Calculated properties

Formula, Space group, System, Functional, Remark, Result, experiment
Na6VH8, "Fm-3m, cubic", -, DFT-r2SCAN, -, QTAIM atomic charge q(H) -0.76 e, -
Fe2F5, "C2/c, monoclinic", -, DFT-PBE, -, theoretical energy band gap 0.29 eV, -
Ba3InN, "Pm-3m, cubic", -, r2SCAN+rVV10, -, average volume per atom 34.4 Å³ per atom, -
body-centered tetragonal In, -, +1% biaxial strain in the (110) plane, DFT-PBE, -, theoretical energy band gap 0.00 eV, "unstrained In (I4/mmm): band gap = 0 eV (a metal, no gap)"
β-Li3PO4, -, -, DFT-HSE06, -, theoretical minimum direct band gap 8.10 eV; calculated density 2.50 g cm⁻³; energy relative to competing phases -145 meV atom⁻¹, "density = 2.46 g/cm³ (lithiophosphate, measured specific gravity); Li3PO4 (Pnma): optical gap = 8.37 eV (single crystal, 78 K, optical absorption edge at K = 100 cm-1)"
tetragonal LiYF4, -, -, DFT-r2SCAN, -, E_ST (hole) 1.80 eV; position of the hole polaron level relative to the valence band edge 4.26 eV, -
Cs3NiO2, "P42/mnm, tetragonal", -, DFT-PBE, -, site magnetic moment (max.) 0.73 μB; spontaneous magnetization 0.07 T; absolute spin polarisation at the Fermi level 100 %; energy gain of the FM state over the most stable alternative spin configuration 3 meV per magnetic atom, -
Li2LaIn, "F-43m, cubic", -, DFT-r2SCAN, -, calculated density 4.37 g cm⁻³; energy relative to competing phases 89 meV atom⁻¹; cohesive energy (E_coh) 2.69 eV/atom; DOS at E_F 0.15 per eV per atom, -
double perovskite Ca2InNbO6, -, -, DFT-r2SCAN, -, average volume per atom 12.5 Å³ per atom, volume = 12.52 Å³/atom (diffraction)
CoThI4Br2, "C2/m, monoclinic", -, r2SCAN+U, -, average volume per atom 44.0 Å³ per atom, -
CaHF, "F-43m, cubic", -, DFT-r2SCAN, -, calculated density 2.50 g cm⁻³; energy relative to competing phases 24 meV atom⁻¹; cohesive energy (E_coh) 4.20 eV/atom, -
hexagonal close-packed Re, -, at 8 GPa, EAM (force field), -, minimum optical phonon frequency ω_min at the Γ point (imaginary modes negative) 126.6 1/cm, -
Cs3Ag3Sb2, "R-3m, rhombohedral", -, DFT-HSE06, -, theoretical minimum direct band gap 1.97 eV, -
LiLuPd2, P4/mmm, -, "phonons alone in PBEsol, at 300 K", -, electronic mean free path ℓ at room temperature 23.4 nm, -
barite-type CaSO4, -, -, DFT-r2SCAN, -, calculated density 3.20 g cm⁻³; cohesive energy (E_coh) 5.08 eV/atom, "CaSO4 (Cmcm): density = 2.97 g/cm³ (298 K), cohesive energy = 2887.8 kJ/mol (298.15 K, enthalpy of atomisation at 298 K)"
"GaAs, doped with 10^19.2 cm⁻³ Zn, grown at 850 °C with anion share 0.48", -, -, VASP (PBEsol with hybrid band edges), "in holes, at the solubility limit", log10 of the doping limit in cm⁻³ 19.93, -
NiAgCu2, R3m, -2% uniaxial strain along [0001], EAM (force field), -, "elastic strain energy 2.488 meV atom⁻¹; σ (uniaxial, tension positive) -2.952 GPa", -
K2LiBF6, "Fm-3m, cubic", -, DFT-r2SCAN, -, calculated density 3.21 g cm⁻³; energy relative to competing phases 321 meV atom⁻¹; cohesive energy (E_coh) 4.33 eV/atom, -
CuScO3, P63/mmc, -, DFT-r2SCAN, -, calculated density 4.85 g cm⁻³; energy relative to competing phases 66 meV atom⁻¹; cohesive energy (E_coh) 5.46 eV/atom; DOS at E_F 0.26 per eV per atom, -
Mn2Pt4P, "I4/mmm, tetragonal", -, DFT-r2SCAN, -, site magnetic moment (max.) 4.03 μB; spontaneous magnetization 0.00 T; absolute spin polarisation at the Fermi level 0.0 %; energy gain of the FM state over the most stable alternative spin configuration -120 meV per magnetic atom, -
BaSiB2O6, P1, -, DFT-r2SCAN, -, calculated density 4.29 g cm⁻³; energy relative to competing phases 60 meV atom⁻¹; cohesive energy (E_coh) 6.53 eV/atom, -
SnNb2S4, R-3m, -, isotropic Eliashberg theory in r2SCAN, -, superconducting T_c within the isotropic approximation to Eliashberg theory 12.9 K, -
Li2Cr3O6, "C2/m, monoclinic", -, DFT-r2SCAN, -, calculated density 4.25 g cm⁻³; energy relative to competing phases 43 meV atom⁻¹; cohesive energy (E_coh) 5.11 eV/atom; DOS at E_F 0.16 per eV per atom, -
NiTeSe, "C2/m, monoclinic", -, DFT-r2SCAN, -, calculated density 7.04 g cm⁻³; energy relative to competing phases 4 meV atom⁻¹; cohesive energy (E_coh) 3.42 eV/atom; DOS at E_F 0.47 per eV per atom, "NiTeSe (kitkaite, P-3m1): density = 7.22 g/cm³ (calculated from X-ray cell)"